Simulation summary

Within r²SCAN+U shifted to the HSE06 gap, Cd6NiO8 in Fm-3m is found to have a static refractive index n(0) of 2.29, an electronic contribution to the dielectric constant of 5.26, a n at 589 nm of 2.48, an E_onset (direct absorption, α = 1/μm) of 2.47 eV, a calculated optical absorption onset relative to Eg of 0.74 eV and an E_onset (direct absorption, α = 10/μm) of 3.11 eV.
RbLiCdO2 in C2/m was studied in r²SCAN shifted to the HSE06 gap, where its static refractive index n(0) equals 1.85, its electronic contribution to the dielectric constant equals 3.43, its n at 589 nm equals 1.94, its static electronic birefringence equals 0.095, its Δn at 589 nm equals 0.130 and its E_onset (direct absorption, α = 1/μm) equals 2.72 eV.
Li2SrMnCl6 in R3 was studied in r²SCAN+U shifted to the HSE06 gap, where its static refractive index n(0) equals 1.72, its electronic contribution to the dielectric constant equals 2.95, its n at 589 nm equals 1.74, its static electronic birefringence equals 0.008, its Δn at 589 nm equals 0.008 and its V-number equals 45.
BaMnF6 in Fm-3m was studied in r²SCAN+U shifted to the HSE06 gap, where its static refractive index n(0) equals 1.45, its electronic contribution to the dielectric constant equals 2.09, its n at 589 nm equals 1.46, its V-number equals 40, its E_onset (direct absorption, α = 1/μm) equals 6.19 eV and its calculated optical absorption onset relative to Eg equals 0.38 eV.
CaSiTeO6 in P312 was studied in r²SCAN shifted to the HSE06 gap, where its static refractive index n(0) equals 1.78, its electronic contribution to the dielectric constant equals 3.17, its n at 589 nm equals 1.80, its static electronic birefringence equals 0.072, its Δn at 589 nm equals 0.078 and its V-number equals 54.
Within r²SCAN+rVV10 shifted to the HSE06 gap, KAgPaSe3 in Cmcm is found to have a static refractive index n(0) of 2.33, an electronic contribution to the dielectric constant of 5.43, a n at 589 nm of 2.45, a static electronic birefringence of 0.177, a Δn at 589 nm of 0.227 and an E_onset (direct absorption, α = 1/μm) of 2.54 eV.
Cu3ScTe3 in R-3 was studied in r²SCAN shifted to the HSE06 gap, where its static refractive index n(0) equals 3.54, its electronic contribution to the dielectric constant equals 12.5, its n at 589 nm equals 4.24, its static electronic birefringence equals 0.209, its Δn at 589 nm equals 0.019 and its E_onset (direct absorption, α = 1/μm) equals 1.43 eV.
(NH4)2PaF7 (ammonium heptafluoroprotactinate) in P21/c was studied in r²SCAN shifted to the HSE06 gap + spin-orbit coupling, where its static refractive index n(0) equals 1.55, its electronic contribution to the dielectric constant equals 2.41, its n at 589 nm equals 1.57, its static electronic birefringence equals 0.027, its Δn at 589 nm equals 0.030 and its V-number equals 58.
Within r²SCAN shifted to the HSE06 gap, NH4ScAs2O7 in P21/c is found to have a static refractive index n(0) of 1.66, an electronic contribution to the dielectric constant of 2.77, a n at 589 nm of 1.68, a static electronic birefringence of 0.029, a Δn at 589 nm of 0.031 and a V-number of 49.
Within r²SCAN shifted to the HSE06 gap, Ca2BiRhO6 in P21/c is found to have a static refractive index n(0) of 2.85, an electronic contribution to the dielectric constant of 8.13, a n at 589 nm of 4.23, a static electronic birefringence of 0.103, a Δn at 589 nm of 0.413 and an E_onset (direct absorption, α = 1/μm) of 1.56 eV.
Ge2IF3 in C2221 was studied in r²SCAN+rVV10 shifted to the HSE06 gap, where its static refractive index n(0) equals 2.15, its electronic contribution to the dielectric constant equals 4.63, its n at 589 nm equals 2.26, its static electronic birefringence equals 0.108, its Δn at 589 nm equals 0.148 and its V-number equals 14.
CaCd2Sb2 in P-3m1 was studied in r²SCAN+rVV10 shifted to the HSE06 gap, where its static refractive index n(0) equals 3.59, its electronic contribution to the dielectric constant equals 12.9, its n at 589 nm equals 4.47, its static electronic birefringence equals 0.055, its Δn at 589 nm equals 0.105 and its E_onset (direct absorption, α = 1/μm) equals 1.05 eV.
Within r²SCAN+U shifted to the HSE06 gap, Ni5O8 in Imm2 is found to have a static refractive index n(0) of 2.81, an electronic contribution to the dielectric constant of 7.90, a n at 589 nm of 3.44, a static electronic birefringence of 0.255, a Δn at 589 nm of 0.812 and an E_onset (direct absorption, α = 1/μm) of 1.92 eV.
Experiment gives SnS2 (CdI2 type, P-3m1) a refractive index of 2.72 (single crystal, at 2100 nm, in the basal plane, 300 K, reflectivity) and a size of the birefringence of 0.69 (single crystal, at 690 nm). Experiment gives SnS2 (P-3m1) an electronic permittivity of 7.6 (in the basal plane). SnS2 (tin disulfide) in Ibam was studied in r²SCAN+rVV10 shifted to the HSE06 gap, where its static refractive index n(0) equals 2.27, its electronic contribution to the dielectric constant equals 5.15, its n at 589 nm equals 2.40, its static electronic birefringence equals 0.291, its Δn at 589 nm equals 0.308 and its V-number equals 13.
Measurements on GeO2 (P42/mnm) find an electronic permittivity of 4.4 (along c). Measurements on GeO2 (amorphous) find a refractive index of 1.607 (at 589 nm). Measurements on GeO2 (hexagonal, P3121) find a size of the birefringence of 0.04. monoclinic germanium dioxide in P21/c was studied in r²SCAN shifted to the HSE06 gap, where its static refractive index n(0) equals 1.93, its electronic contribution to the dielectric constant equals 3.74, its n at 589 nm equals 1.96, its static electronic birefringence equals 0.050, its Δn at 589 nm equals 0.048 and its V-number equals 49.
In the lab, Sb2S3 (amorphous) shows a refractive index of 3.148 (at 633 nm, ellipsometry). In the lab, Sb2S3 (orthorhombic, Pnma) shows an electronic permittivity of 7.2 (in the basal plane). In the lab, Sb2S3 (stibnite, Pnma) shows a size of the birefringence of 0.75 (single crystal, at 589 nm, difference of two measured principal indices). Within r²SCAN+rVV10 shifted to the HSE06 gap, Sb2S3 (antimony trisulfide) in P21/m is found to have a static refractive index n(0) of 3.68, an electronic contribution to the dielectric constant of 13.5, a n at 589 nm of 5.22, a static electronic birefringence of 1.142, a Δn at 589 nm of 3.222 and an E_onset (direct absorption, α = 1/μm) of 1.55 eV.
(VO)2P2O7 (vanadyl pyrophosphate) in Pbcn was studied in r²SCAN+U shifted to the HSE06 gap, where its static refractive index n(0) equals 1.87, its electronic contribution to the dielectric constant equals 3.49, its n at 589 nm equals 1.90, its static electronic birefringence equals 0.275, its Δn at 589 nm equals 0.300 and its V-number equals 32.
Cs2ZnI4 (cesium tetraiodozincate) in Pnma was studied in r²SCAN+rVV10 shifted to the HSE06 gap, where its static refractive index n(0) equals 1.87, its electronic contribution to the dielectric constant equals 3.51, its n at 589 nm equals 1.93, its static electronic birefringence equals 0.016, its Δn at 589 nm equals 0.017 and its V-number equals 23.
Within r²SCAN shifted to the HSE06 gap + spin-orbit coupling, Fr2BiCuCl6 in Fm-3m is found to have a static refractive index n(0) of 2.24, an electronic contribution to the dielectric constant of 5.03, a n at 589 nm of 2.64, an E_onset (direct absorption, α = 1/μm) of 2.37 eV, a calculated optical absorption onset relative to Eg of 0.62 eV and an E_onset (direct absorption, α = 10/μm) of 2.55 eV.
Within r²SCAN shifted to the HSE06 gap, Ba3ZnO4 in R-3c is found to have a static refractive index n(0) of 1.95, an electronic contribution to the dielectric constant of 3.79, a n at 589 nm of 1.99, a static electronic birefringence of 0.019, a Δn at 589 nm of 0.018 and a V-number of 27.
Within r²SCAN shifted to the HSE06 gap, NaHf2N3 in Cmcm is found to have a static refractive index n(0) of 2.49, an electronic contribution to the dielectric constant of 6.18, a n at 589 nm of 2.59, a static electronic birefringence of 0.066, a Δn at 589 nm of 0.367 and an E_onset (direct absorption, α = 1/μm) of 1.64 eV.
ordered CsBr0.8Cl0.2 in I4/mmm was studied in r²SCAN+rVV10 shifted to the HSE06 gap, where its static refractive index n(0) equals 1.61, its electronic contribution to the dielectric constant equals 2.60, its n at 589 nm equals 1.63, its static electronic birefringence equals 0.000, its Δn at 589 nm equals 0.000 and its V-number equals 39.
Cs2CeSnSe4 in P2/m was studied in r²SCAN+rVV10 shifted to the HSE06 gap, where its static refractive index n(0) equals 2.80, its electronic contribution to the dielectric constant equals 7.82, its n at 589 nm equals 2.82, its static electronic birefringence equals 0.687, its Δn at 589 nm equals 0.500 and its E_onset (direct absorption, α = 1/μm) equals 0.95 eV.
SnTcF6 in R-3 was studied in r²SCAN shifted to the HSE06 gap, where its static refractive index n(0) equals 1.74, its electronic contribution to the dielectric constant equals 3.02, its n at 589 nm equals 1.78, its static electronic birefringence equals 0.037, its Δn at 589 nm equals 0.043 and its V-number equals 21.